Computed values

With PBEsol, we obtain for AlN: AlN with 3 H added, in charge state +1, structure 331a74 an E − E_start of 0.00 eV.

With r²SCAN+rVV10, we obtain for BaAgP (P6_3/mmc) a CBM effective mass of 0.52 mₑ.

Calculations on PtRu3 (Pmmm) (lattice parameters set to PtCu3 values) with DFT-PBEsol yield an average nearest-neighbour interatomic distance of 2.550 Å and a mean distance d_avg of the 12 nearest atoms from the Ru site of 2.593 Å.

With DFT-PBEsol, we obtain for CdTiPAs (R3m) (+2% biaxial strain in the (0001) plane) a calculated direct band gap of 0.998 eV.

With DFT-HSE06, we obtain for La2PtO4 (I4/mmm) a magnetic moment of 0.00 Bohr magnetons per atom.

Calculations on Mg5Ga2 (Ibam) with DFT-PBE yield a formation energy from the elements of -0.13 eV/atom. As measured, it has a formation enthalpy of -76.3 kJ/mol, or -0.11297 eV/atom (referred to solid Mg and solid Ga).

Calculations on purple plague (AuAl2) (+0.8% (110) biaxial strain) with DFT-PBEsol yield a crystal density of 7.651 g cm⁻³, an average nearest-neighbour interatomic distance of 2.602 Å, a shortest Au–X distance (X in the first shell) of 2.602 Å, a longest Au bond length in the first coordination shell of 2.610 Å and a strain perpendicular to the (110) plane of -0.892 %. As measured, unstrained AuAl2 (C1, Fm-3m) has a density of 7.5 g/cm³.

With DFT-PBE, we obtain for rock-salt RbCl (Fm-3m) a C44 of 5.22 GPa, an isotropic Poisson ratio (VRH) of 0.272, a longitudinal wave velocity of the polycrystalline aggregate of 3.024 km/s, a speed of sound (shear waves, polycrystal) of 1.693 km/s and an elastic Debye temperature θD of 167.4 K. Experiment gives it a C44 of 4.7 GPa (cubic, 298 K), a Poisson's ratio of 0.3 (polycrystal, 298 K), a longitudinal speed of sound of 3.056 km/s (rock salt, 295 K, Hill average from single-crystal stiffnesses, ultrasonic pulse), a transverse speed of sound of 1.66 km/s (at 298 K) and a Debye temperature of 165 K.

Calculations on EuNi2As2 (I4/mmm) with DFT-PBE yield a volume of 17.1 Å^3/atom.

Calculations on ilmenite CdTiO3 (R-3) with DFT-PBEsol yield a volume of 11.8 Å^3/atom. As measured, it has a volume of 11.85 Å³/atom (diffraction).

With DFT-PBEsol, we obtain for AuGa2 (Fm-3m) (lattice parameters set to AuAl2 values) an average nearest-neighbour interatomic distance of 2.599 Å and a mean distance d_avg of the 4 nearest atoms from the Ga site of 2.599 Å.

With r²SCAN+rVV10, we obtain for Na2Mn3S4 (Cm) a crystal density of 2.96 g cm⁻³ and a cohesion energy of 3.92 eV/atom.